Formula	Space group	System	Method	Remark	Result	observed
K₅CuO₂(CO₃)	Aem2	-	r²SCAN	-	mean electron mass 1.40 electron masses	-
Zr₅PdIn₄	P4/mmm	-	r²SCAN	-	resistivity times mean free path along worst axis 26.0 ×10⁻¹⁶ Ω m²	-
Mg₂Ga₂SeS₄	P3̄m1	-	r2SCAN+rVV10	-	calculated least direct gap 0.89 eV	-
SrCa3Ti4O12	Pm	holes	r2SCAN with spin–orbit coupling	-	highest power factor over relaxation time (300 K) 22 ×10¹⁰ W/(m K² s); highest power factor over relaxation time (600 K) 43 ×10¹⁰ W/(m K² s); highest power factor over relaxation time (900 K) 51 ×10¹⁰ W/(m K² s)	-
Sc₂Rh₄ZnIn	R3̄m	-	r²SCAN	-	energy of formation -0.87 eV per atom	-
luzonite-type In₀.₂₅Ga₀.₇₅N	-	-	HSE	-	calculated band gap 2.14 eV	In0.25Ga0.75N (alloy, wurtzite, P63mc): band gap 2.71 eV (film, spectroscopic ellipsometry)
AlGaAs₂ (001) [zincblende (100)]/CuBr (100) interface, fit 2	-	-	r2SCAN+rVV10	-	shortest distance across 2.28 Å	-
Ca₂Pt₆SiB	R3̄m	-	r²SCAN	-	permittivity at 633 nm (ε1) -0.01; permittivity at 633 nm (ε2) 20	-
La2Zr2O7	C2/m	-	r²SCAN	-	energy above hull 156 meV/atom; cohesive energy 7.20 eV/atom; density 4.74 g/cm³	La2Zr2O7 (pyrochlore, Fd-3m): density 6.07 g/cm³ (single crystal, X-ray density, X-ray diffraction)
Sc₃Se₃S	Cm	-	r2SCAN, with independent particles	-	film's extinction coefficient k at 365 nm 1.34; film's refractive index n at 365 nm 2.81	-
HfCuGaGe	P4/nmm	-	r²SCAN	metallic, and in good metals electrons carry most of the heat	bulk over shear modulus 1.71; longitudinal sound speed 4.73 km/s; transverse sound speed 2.71 km/s; mean sound speed 3.01 km/s; Debye temperature 355 K; minimum lattice thermal conductivity 0.88 W/(m K)	-
MgSeO4	I-4	-	N12-SX	-	mean electron mass 0.68 electron masses	-
Cs₂BeI₅	Cm	-	r2SCAN+rVV10	-	mean Bader basin volume (Cs) 40.1 Å³; mean Bader basin volume (Be) 2.7 Å³; mean Bader basin volume (I) 51.2 Å³	-
ScMnPb	P6₃/mmc	-	r²SCAN	-	elastic constant C13 28.65 GPa; elastic constant C33 107.1 GPa; elastic constant C44 41.42 GPa; highest zone-centre vibration of the computed cell 198.2 cm⁻¹; largest spin moment on one atom 3.966 μB; energy of mixing from Sc2Pb and Mn2Pb in the P63/mmc structure -128.0 meV/atom	-
triclinic (NH₄)₂Mo₄O₁₃	-	-	r2SCAN+rVV10	-	elastic constant (C44) 19.1 GPa; elastic constant (C55) 14.2 GPa; elastic constant (C66) 17.5 GPa; elastic constant (C14) -5.1 GPa; elastic constant (C15) 0.3 GPa; elastic constant (C16) -3.7 GPa	-
TaVO₄	I4₁md	-	r2SCAN+U	-	calculated least direct gap 1.36 eV	-
Sr2Cu2ThSe5	C2/m	-	r2SCAN+rVV10	-	mean Bader charge (Sr) 1.53 e; mean Bader charge (Cu) 0.31 e; mean Bader charge (Th) 2.16 e; mean Bader charge (Se) -1.17 e	-
VPt₃Zn₂	P4/mmm	-	r2SCAN+D3(BJ)-ATM	-	calculated band gap 0.00 eV	-
CaPd₃B	P4mm	-	AM05	-	volume 15.2 Å³ per atom	-
Ir₂S₃(010) slab	Pbcn	terminated by S over 2 S, from the bulk band edges	HSE	-	surface ionization energy 6.30 eV	-
CrSnTaO₆	P3̄1c	-	r2SCAN+U shifted to the HSE06 gap	-	refractive index at long wavelengths 2.15; electronic permittivity 4.62; refractive index at 589 nm 2.21; birefringence at long wavelengths 0.095; birefringence at 589 nm 0.095; Abbe number 28	-
Hf₂VC₃(101̄0) slab	P3̄m1	5.5 Å thick	GGA-PBEsol	-	work function 3.46 eV	-
o-HfO₂	Pca2₁	substitutional ruthenium impurity at the hafnium site (Ru_Hf)	HSE	-	transition level above valence band (+2/+1) 0.45 eV; transition level below conduction band (+2/+1) 5.64 eV; transition level above valence band (+1/0) 1.78 eV; transition level below conduction band (+1/0) 4.30 eV; transition level above valence band (0/-1) 2.57 eV; transition level below conduction band (0/-1) 3.51 eV	-
CrB-type HfAl	-	-	r²SCAN	-	density of states within about 0.2 eV of the Fermi level 0.517 states/eV per atom; mean Fermi velocity 5.293 10⁵ m/s	-
Cu₂O₃	Fdd2	-	HSE	-	calculated band gap 1.68 eV	-
C₃₂H₂₈MnO₁₀	P1̄	-	r2SCAN+rVV10	-	energy of formation -0.32 eV per atom	-
Bi₂UO₆	C2/m	-	r²SCAN	-	density 9.43 g/cm³; cohesive energy 5.23 eV/atom	-
AgLiCdSiSe₄	I4̄	-	PET-OMAD-S+D3(BJ) (machine-learned potential)	-	bulk modulus 50 GPa	-
Ag2Ni3Mn3FePt(AsO4)2(PO4)4	C2	along: 0 1 0	r2SCAN+U	-	ideal tensile strength 9.0 GPa; tensile strain at the peak stress 15 %	-
Ni₂CoCuIn₂	P3m1	-	GGA-PBEsol	-	volume 13.5 Å³ per atom	-
BaMg₄Ga	Pmma	-	r²SCAN	-	width of hyperbolic range 0.00 eV; mean interband ε2 from 800 to 2500 nm 36	-
MnFeCoNi	I-4m2	(100) surface, 3.5 Å film	HSE	-	net moment 2.50 μB per atom	-